First-principles data

formula, space group, lab value, theory, remark, result
MnSnF6, Fm-3m, -, WC, not the ground state, max. atomic spin moment m_s 4.437 μ_B
1T-tin diselenide, -, volume 25.73 Å³/atom (diffraction), r²SCAN+D3(BJ), -, volume 26.3 Å3/atom
amorphous In92Hf8 oxide, -, -, r²SCAN+rVV10, a learned potential made the glass, harmonic phonon specific heat at 500 K 0.400 J/g·K; harmonic phonon specific heat at 600 K 0.411 J/g·K
monoclinic strontium mononitride (SrN), C2/m, -, LDA, -, computed bandgap 0.00 eV